Task: estimate the r2SCAN+rVV10 result for RbNa2AgBr4 [Cmcm].
Answer: density of states effective mass for electrons 0.37 mₑ, effective conduction band density of states (300 K) 5.7e+18 cm^-3, energy of the next conduction band above the lowest one 0.61 eV, mh* 2.3 mₑ, effective hole mass for density of states calculations 4.6 mₑ and effective DOS Nv (T = 300 K) 2.5e+20 cm^-3

Q: What does derived from the RPA on the spins' coupling (on r2SCAN+U's orbitals) give for AgMn2AlTe4 [I-42m]?
A: The RPA stabilization energy of the lowest antiferro- or ferrimagnetic order over FM is 32 meV per magnetic atom.

Q: What does r2SCAN give for AgZnAsO4 [I-4] (remark: signs depend on the cell's orientation)?
A: The d14 coefficient is -16.6 pC/N, the d15 coefficient is -14.4 pC/N, the d31 coefficient is -30.8 pC/N and the d36 coefficient is -15.9 pC/N.

When Sr2InSbO6 (P21/c) is measured, the optical gap is 4.0 eV (roughly, leaving aside a weak absorption at lower energies, at room temperature, by diffuse reflectance, on a powder).
Q: What does HSE06 give for Sr2InSbO6 [Fm-3m]?
A: The computed bandgap is 3.20 eV.

Q: What does r2SCAN give for SrCaPt2Zn [Imm2]?
A: The ⟨V_Bader⟩(Sr) is 18.5 Å3, the ⟨V_Bader⟩(Ca) is 14.5 Å3, the ⟨V_Bader⟩(Pt) is 29.4 Å3 and the ⟨V_Bader⟩(Zn) is 18.8 Å3.

Q: What does r2SCAN give for Sc2CuIn [P4/mmm]?
A: The plasma energy ħω_p is 4.08 eV, the RMS Fermi velocity is 4.50 ×10⁵ m/s, the ρ0λ product is 13.6 ×10⁻¹⁶ Ω m², the ħω_p,min is 3.65 eV, the largest principal plasma frequency is 4.28 eV and the ρ × λ (best axis) is 12.5 ×10⁻¹⁶ Ω m².

Q: What does r2SCAN give for the MgZrRhZn (110) surface [F-43m] (6.8 Å thick film)?
A: The near-Fermi-level density of states (DOS, window half-width ≈ 0.2 eV) is 0.743 states/eV per atom.

Task: estimate the r2SCAN-L result for LuSiO [R-3m] (+3.38% shear deformation between [11-20] and [1-100]).
Answer: mh* (harmonic average over directions) 0.607 mₑ

Task: estimate the r2SCAN result for strontium selenate [P2_1/c].
Answer: band gap pressure coefficient 41.0 meV/GPa, computed volume deformation potential of the band gap aV -2.47 eV, computed aV (lowest direct gap) -2.88 eV and bulk modulus 60.4 GPa

Q: What does r2SCAN give for MgZrRuPt [F-43m]?
A: The plasma energy ħω_p is 2.61 eV, the RMS Fermi velocity is 5.68 ×10⁵ m/s and the ρ0λ product is 43.1 ×10⁻¹⁶ Ω m².

Q: What does HSE06 give for NaMnBO3 [C2/c]?
A: The max. abs. magnetic moment per Mn atom (within atomic spheres) is 4.24 μ_B.

Q: What does LDA+SOC give for CaRhGeSi2 [I4mm]?
A: The formation energy is -0.67 eV per atom.

Task: estimate the r2SCAN+rVV10 result for Nb(110) on SrO(001) (remark: this method failed a lab check: a work of adhesion's change between two substrates).
Answer: reversible work per unit area to separate the interface into two free surfaces 1.13 J m⁻², Wad (capped at 2γ_metal) 1.13 J m⁻² and wetting angle 123 degrees

Q: What does r2SCAN give for F replacing O complexed with N replacing O in beta-gallium oxide [C2/m]?
A: The lowest obtained energy ΔE_min at 4.01 Å defect spacing and charge 0, measured from the closest-pair configuration is 0.28 eV and the lowest obtained energy ΔE_min at 4.41 Å defect spacing and charge 0, measured from the closest-pair configuration is 0.43 eV.

Task: estimate the r2SCAN result for ordered ZnSnAs0.5P1.5 [C2].
Answer: hole effective mass mh* at 19° from [100] 0.27 mₑ, m*h,b 0.42 mₑ and hole effective mass at 19° from the c* axis 0.78 mₑ

Task: estimate the r2SCAN result for Y3CmS6 [P2_1/m].
Answer: E above hull 0.0 meV/atom, cohesive energy per atom 5.76 eV per atom, D_calc 4.98 g/cm^3, total magnetic moment 0.00 μB per formula unit and heat of formation with spin-orbit effects included -2.368 eV per atom

Q: What does r2SCAN+rVV10 give for Li2TlVSe4 [I-42m]?
A: The ⟨V_Bader⟩(Li) is 4.2 Å3, the ⟨V_Bader⟩(Tl) is 29.6 Å3, the ⟨V_Bader⟩(V) is 10.7 Å3 and the ⟨V_Bader⟩(Se) is 37.6 Å3.

Q: What does r2SCAN give for MgPd2In [P4/mmm]?
A: The plasma energy ħω_p is 7.33 eV, the RMS Fermi velocity is 9.86 ×10⁵ m/s, the ρ0λ product is 9.25 ×10⁻¹⁶ Ω m², the ħω_p,min is 7.32 eV, the largest principal plasma frequency is 7.34 eV and the ρ × λ (best axis) is 9.15 ×10⁻¹⁶ Ω m².

Q: What does r2SCAN+rVV10 give for amorphous Ge0.43Te0.38Se0.19 (remark: a learned potential made the glass)?
A: The specific heat capacity in the harmonic approximation at 100 K is 0.198 kJ/(kg K), the specific heat capacity in the harmonic approximation at 150 K is 0.229 kJ/(kg K), the specific heat capacity in the harmonic approximation at 200 K is 0.242 kJ/(kg K), the specific heat capacity in the harmonic approximation at 250 K is 0.249 kJ/(kg K), the specific heat capacity in the harmonic approximation at 300 K is 0.253 kJ/(kg K) and the specific heat capacity in the harmonic approximation at 400 K is 0.258 kJ/(kg K).

Task: estimate the r2SCAN+rVV10 with HSE06 band edges result for ZrO2(100) (P4_2/nmc) with a SrO(100) (Fm-3m) overlayer, lattice match 4.
Answer: VBO (SrO − ZrO2) 0.568 eV and CBO (SrO − ZrO2) -0.350 eV

In experiments on CoF2 (P42/mnm), the Néel temperature is 37.7 K (specific heat anomaly) and the Curie-Weiss temperature is -53 K.
Q: What does r2SCAN+U give for cobalt(II) fluoride [Pbcn]?
A: The Néel point is 44 K, the mean-field estimate of the ordering temperature is 58 K, the TCW is -52 K, the bandwidth of spin-wave excitations is 11 meV and the highest magnon speed is 3.0 km s⁻¹.

Q: What does r2SCAN give for ZrCoAl5 [P4/mmm]?
A: The CIE 1976 lightness is 73, the CIELAB a* is 3, the CIELAB b* (+ yellow, − blue) is -3 and the C* value in CIELAB color space is 5.

Q: What does r2SCAN give for La3Sc5O12 [Ia-3d]?
A: The r2SCAN-BTE phonon thermal conductivity at 300 K, maximised over all directions is 3.78 W m⁻¹ K⁻¹.

Task: estimate the r2SCAN+rVV10 result for SrLaO [C2/m].
Answer: log-log slope of magnetic moment versus volume -0.30 and bulk modulus 23.2 GPa

Q: What does r2SCAN give for FeRhGa2 [P4/mmm]?
A: The log-log slope of magnetic moment versus volume is 1.39 and the bulk modulus is 158 GPa.

Q: What does r2SCAN give for TlMg(SO4)2 [R-3]?
A: The 2p-projected electron count per O site in the occupied bands is 4.9 and the occupied O 2p band center relative to the valence band maximum is -3.01 eV.

Task: estimate the r2SCAN+rVV10 with HSE06 band edges result for La2O2S(0001) (P-3m1) with a Li3Sb(111) (Fm-3m) overlayer.
Answer: VBO (Li3Sb − La2O2S) 3.02 eV and CBO (Li3Sb − La2O2S) -0.0388 eV

Task: estimate the optPBE-vdW result for Sr9YAg4Zn2 [Cm] (distant dopant pair).
Answer: near-Fermi-level density of states (DOS, window half-width ≈ 0.4 eV) 0.894 states/eV per atom

Task: estimate the r2SCAN result for YPtGa5 [P4/mmm].
Answer: 4d-projected electron count per Y site in the occupied bands 2.4, mean energy of the filled yttrium 4d states measured from the Fermi level -3.22 eV, 5d-projected electron count per Pt site in the occupied bands 8.9, mean energy of the filled platinum 5d states measured from the Fermi level -4.68 eV, 4s-projected electron count per Ga site in the occupied bands 1.1 and mean energy of the filled gallium 4s states measured from the Fermi level -6.73 eV

Task: estimate the r2SCAN shifted to the HSE06 gap+SOC result for Tl4Y3BiS8 [R-3m].
Answer: computed E_onset − Eg 0.78 eV, threshold energy for direct absorption of 10 per micrometer 2.35 eV, α_direct at λ = 589 nm 4.3 per μm and theoretical maximum power conversion efficiency of a 0.5 μm thick solar cell from direct absorption 12.5 %

Task: estimate the PBEsol+SOC result for AlB2-type NbB2 [P6/mmm] (-1.6% biaxial strain in the (10-10) plane).
Answer: lowest optical phonon frequency at Γ (imaginary shown as negative) 439.2 1/cm

Task: estimate the r2SCAN+rVV10 result for CsRb2TlBi2 [Ibam].
Answer: Vzz at the Cs nucleus -11.2 ×10²¹ V/m², Cs quadrupolar asymmetry parameter ηQ 0.18, Cs NQCC (absolute value) 0.930 MHz, max. NQR freq. (Cs) 0.199 MHz, Vzz at the Rb nucleus -4.78 ×10²¹ V/m² and Rb quadrupolar asymmetry parameter ηQ 0.38